Simulation summary

Si₂CGe in Fmm2, orthorhombic by r2SCAN+D3(BJ) -> density of states within about 0.2 eV of the Fermi energy 0.036 states/eV per atom
NbPt₂S₄Te₂ in C2/m, monoclinic by MVS -> density of states within about 0.2 eV of the Fermi energy 0.645 states/eV per atom
calcium palladium gallium germanide CaPdGaGe in R3m, rhombohedral by r2SCAN+D3(BJ)-ATM -> density of states within about 0.2 eV of the Fermi energy 0.418 states/eV per atom, average Fermi velocity 6.170 10⁵ m/s, free-carrier plasma energy averaged over all directions 5.022 eV, intraband plasma frequency ωp (E ∥ ab) 5.397 eV, intraband plasma frequency ωp (E ∥ c) 4.174 eV, orientationally averaged ρλ figure of merit 14.01 10⁻¹⁶ Ω m²
Ta-Au-Zn compound Ta₂AuZn in P4/mmm, tetragonal by OFR2 -> density of states within about 0.2 eV of the Fermi energy 0.553 states/eV per atom, average Fermi velocity 5.533 10⁵ m/s
Ti4CO in P2/m by DFT-r2SCAN -> density of states within about 0.2 eV of the Fermi energy 0.826 states/eV per atom
manganese monogermanide (MnGe) in P2₁3, cubic, biaxially strained by -1% in the (111) plane by DFT-PBEsol -> density of states within about 0.2 eV of the Fermi energy 0.742 states/eV per atom, spin polarisation near the Fermi level 9.38 %, max. atomic spin moment ms 1.965 μB, elastic strain energy 2.393 meV atom⁻¹, half-trace of the in-plane stress tensor (compression negative) -2.632 GPa; vs lab value: unstrained MnGe (B20, P213): ordered moment = 1.81 μB (for Mn, neutron powder diffraction)
strontium tantalum oxide Sr₂TaO₄ in I4/mmm, tetragonal, -1.5% uniaxial strain parallel to [100] by MS-B86bl -> density of states within about 0.2 eV of the Fermi energy 0.379 states/eV per atom, elastic strain energy 2.962 meV atom⁻¹, tension-positive uniaxial stress -3.937 GPa
ordered SrMg₀.₅Hg₁.₅ in Cm, monoclinic by DFT-PBEsol -> density of states within about 0.2 eV of the Fermi energy 0.682 states/eV per atom, Hill shear modulus 11.60 GPa, polycrystalline Young's modulus (Hill) 31.60 GPa, Poisson's ratio from the Hill-averaged bulk and shear moduli 0.363, polycrystalline longitudinal sound velocity 2.585 km/s, transverse elastic wave velocity in the polycrystal 1.200 km/s